DFT results

compound & space group & case & expt. & functional & remark & result \\
\hline
cubic Pd2Si & Fm-3m, no. 225 & - & - & PBEsol & - & bulk elastic modulus 182 GPa \\
Cu3Ga4Se8 & C2 & - & - & r2SCAN+rVV10 & - & computed band-gap energy 0.00 eV \\
trigonal IrKTe2 & P-3m1, no. 164 & - & - & HSE06 & - & computed band-gap energy 1.56 eV \\
IrF4 & P21/c & - & - & r2SCAN+rVV10 & - & density-of-states mass md* for holes 20 m0; effective density of states at the valence band edge at 300 K 2.3e+21 cm^-3; spacing between the uppermost valence band and the next one of like spin 0.00 eV \\
orthorhombic MoW2Si6 & Fmmm, no. 69 & - & - & HISS & - & DOS within ~0.2 eV of EF 0.047 states/eV per atom \\
monoclinic UO3 & C2/c, no. 15 & - & UO3 (α, hexagonal, P-3m1): density = 8.3 g/cm³ & r2SCAN & - & D_calc 8.88 g cm⁻³; energy above the lowest-energy combination of other phases 37 meV atom⁻¹; E_coh 6.70 eV per atom \\
monoclinic InYLa4 & P21/m, no. 11 & - & - & r2SCAN & - & electric field gradient asymmetry η at the yttrium nucleus 0.95 \\
tetragonal Ga5AgTe8 & P-42m, no. 111 & - & - & r2SCAN+rVV10 shifted to the HSE06 gap & - & ordinary refractive index at 589 nm 3.31; nc(589 nm) 3.68 \\
orthorhombic BiMg3LiTe2 & Pmn21, no. 31 & light: sun, lifetime: 1, gap: HSE06, bands: semilocal & - & a photovoltaic cell's simulation (drift-diffusion, with HSE06's gap and AMSET on r2SCAN's bands) & - & PCE under solar illumination 12.3 %; open-circuit voltage under solar illumination 0.56 V; Jsc/Pin under sunlight 310 mA/W; FF under sunlight 70 % \\
rhombohedral Pd4NiSe8 & R-3m, no. 166 & - & - & r2SCAN & - & nearest-neighbour Pd–Se distance 2.50 Å; nearest-neighbour Ni–Se distance 2.52 Å \\
orthorhombic MoKSbO6 & Ima2, no. 46 & - & - & r2SCAN shifted to the HSE06 gap & - & refractive index n (λ → ∞) 1.95; high-frequency relative permittivity 3.79; n(589 nm) 2.01; Δn (long-wavelength limit) 0.032; birefringence Δn at 589 nm 0.048; Abbe number Vd 19 \\
rhombohedral Rb2CdSe2O6 & R-3m, no. 166 & N substituting for O, in the growth that favours it most & - & r2SCAN with HSE06 band edges & - & ΔHf (EF = E_VBM + Eg/2) 3.72 eV \\
tetragonal Mo2LaRbO8 & P4/nnc, no. 126 & - & - & r2SCAN & - & conduction-band density-of-states effective mass 5.8 m0; 300 K effective density of conduction-band states NC 3.5e+20 cm^-3; energy of the next conduction band above the lowest one 0.00 eV; effective mass of a hole (m*h) 2.8 m0; density-of-states mass md* for holes 5.8 m0; effective density of states at the valence band edge at 300 K 3.5e+20 cm^-3 \\
cubic AgPdSrBa & F-43m, no. 216 & - & - & r2SCAN & - & DOS within ~0.4 eV of EF 0.517 states/eV per atom \\
orthorhombic Ga2Ni3Fe3 & Pmmm, no. 47 & - & - & r2SCAN & - & shear modulus μ 74.5 GPa; E 196 GPa; Poisson's ratio 0.32; D_calc 8.52 g cm⁻³; bulk modulus B 178 GPa; universal anisotropic index 1.7 \\
monoclinic GaIn5Br6 & C2/m, no. 12 & - & - & r2SCAN+rVV10 & - & EFG Vzz (Ga) 3.22 ×10²¹ V/m²; electric field gradient asymmetry η at the gallium nucleus 0.17; absolute value of eQV_zz/h at the gallium nucleus 13.3 MHz; max. NQR freq. (Ga) 6.69 MHz \\
Immm RbO(001) on Pnnm In4Se3(010) & - & - & - & r2SCAN+rVV10 with HSE06 band edges & - & valence-band offset (RbO minus In4Se3) 0.07 eV; conduction-band offset (RbO minus In4Se3) 2.95 eV \\
cubic GdLa3O & Pm-3m, no. 221 & 155Gd Mössbauer spectroscopy & - & r2SCAN+rVV10 & - & Gd isomer shift relative to the SmPd3 source -0.01 mm/s \\
β-Ga2O3 & - & complex of Li substituting for Ga and C substituting for O & - & HSE06 & C_O–Li_Ga(+4) has rearranged away from the named sites & pairing energy (C_O⁴⁺ + Li_Ga⁰ -> (C_O-Li_Ga)⁴⁺, energy cost of separating the pair) 7.10 eV \\
rhombohedral ordered In0.5Ga0.5As0.25P0.75 & R3m, no. 160 & at 1 GPa & - & SOGGA & - & wavenumber of the lowest-lying optical phonon at the Brillouin zone centre (negative if imaginary) 36.93 cm^-1 \\
tetragonal PbCs2Cl2At2 & I4/mmm, no. 139 & -1% uniaxial strain along [110] & - & B3LYP & - & computed band-gap energy 3.48 eV \\
monoclinic ErNa3Cl6 & P21/c, no. 14 & - & - & r2SCAN+rVV10 & - & shear modulus μ 12.4 GPa; E 32.0 GPa; Poisson's ratio 0.29; D_calc 3.11 g cm⁻³; bulk modulus B 25.0 GPa; universal anisotropic index 0.43 \\
monoclinic Al4Pt2Mg3 & C2/m, no. 12 & - & - & r2SCAN & - & avg. NN distance at the Al site (10 neighbors) 2.838 Å \\
trigonal Al2SrGe2 & P-3m1, no. 164 & electron transport & - & HSE06 + SOC & - & absolute Seebeck coefficient S(T = 300 K) at doping level N = 1e+18 cm⁻³ -77 μV/K; absolute Seebeck coefficient S(T = 300 K) at doping level N = 1e+19 cm⁻³ -87 μV/K; absolute Seebeck coefficient S(T = 300 K) at doping level N = 1e+20 cm⁻³ -94 μV/K; absolute Seebeck coefficient S(T = 300 K) at doping level N = 1e+21 cm⁻³ -30 μV/K \\
junction between In0.8125Al0.1875As0.5625P0.4375 and InP on a (001) InP substrate & - & - & - & HSE06 + SOC & - & conduction-band offset (InP minus In0.8125Al0.1875As0.5625P0.4375) 0.005 eV; valence-band offset (In0.8125Al0.1875As0.5625P0.4375 minus InP) 0.193 eV; computed band gap of In0.8125Al0.1875As0.5625P0.4375 1.186 eV; computed band gap of InP 1.384 eV \\
tetragonal Pt3Mn2Nb & P4/mmm, no. 123 & - & - & r2SCAN + SOC & - & magneto-crystalline anisotropy energy density K_MCA 1.40 MJ/m³; magnetic anisotropy energy (MAE) 0.40 meV per magnetic atom \\
tetragonal CdAg2SiSe4 & I-42m, no. 121 & Fe substituting for Cd & - & r2SCAN+rVV10 with HSE06 band edges & - & (0/+) charge transition level above the VBM 0.17 eV; (0/+) charge transition level below the CBM 1.23 eV \\
trigonal BiSrCsBr6 & P312, no. 149 & -1.6% biaxial strain in the (11-20) plane & - & r2SCAN & - & wavenumber of the lowest-lying optical phonon at the Brillouin zone centre (negative if imaginary) 11.08 cm^-1; mean electronic dielectric constant ε∞ 2.926; orientationally averaged refractive index in the long-wavelength limit 1.711 \\
tetragonal ordered Sn0.75Ge0.25O2 & P-4m2, no. 115 & +1% biaxial strain in the (110) plane & - & G0W0+BSE & - & refractive index n at 589 nm with electron-hole interaction 1.981 \\
Ag2S3 & Fdd2 & (100) surface, 6.0 Å film & - & PBEsol & - & γ_surf 0.41 J m⁻² \\
CsCl-type IrY & - & - & volume = 19.65 Å³/atom (diffraction) & r2SCAN+rVV10 & - & cell volume per atom 19.7 A^3/atom \\
zincblende BeTe & - & Te interstitial & - & HSE06 & - & (+/2+) charge transition level above the VBM 0.22 eV; (+/2+) charge transition level below the CBM 2.48 eV; (0/+) charge transition level above the VBM 0.38 eV; (0/+) charge transition level below the CBM 2.32 eV \\